Within PBE, LaLu3O6 (space group P3m1) is found to have a reciprocal of the direction-averaged inverse hole effective mass of 1.256 m_0.
Within LDA, body-centered cubic Li (-2.25% biaxial strain in (111), no Poisson relaxation) is found to have an electronic density of states near the Fermi level (within about 0.2 eV) of 0.487 states/eV per atom, a mean Fermi speed of 8.143 10⁵ m/s, a direction-averaged Drude plasma frequency of 6.763 eV, an in-plane Drude plasma frequency of 6.796 eV, a ħω_p,c of 6.698 eV and a ρ × λ (directional average) of 9.126 10⁻¹⁶ Ω m². As measured, unstrained Li (Im-3m) has a plasma energy of 6.4 eV (Drude fit to optical data) and a plasma energy of 6.4 eV (by fitting optical data).
WMoSi (space group F-43m) was studied in PBEsol, where its lowest zone-centre optic mode frequency (negative when imaginary) equals 190.5 1/cm.
Ti3CSb (space group Cmcm) (wavelength: 633, thickness: 10) was studied in PBEsol, where its chroma in the L*a*b* color space equals 3, its α_sol (flat surface) equals 47 %, its T_vis (10 nm film) equals 30 % and its spectral width of the hyperbolic region equals 0.00 eV.
MnPdF6 (space group R-3) was studied in PBE, where its computed E_gap equals 0.97 eV.
Within r2SCAN, RuPd2Be3 (space group P4/mmm) is found to have a crystal density of 8.61 g/cm3, an E_coh of 4.78 eV atom⁻¹ and a density of states at the Fermi level of 0.486 per eV per atom.
Within PBE, MnCo3N (space group Pm-3m) is found to have a crystal density of 7.68 g/cm3, an energy relative to competing phases of 83 meV atom⁻¹, an E_coh of 4.88 eV atom⁻¹ and a density of states at the Fermi level of 0.42 per eV per atom.
Within PBE, Al (remark: doubtful) is found to have an electronic density of states near the Fermi level (within about 0.4 eV) of 0.410 states/eV per atom.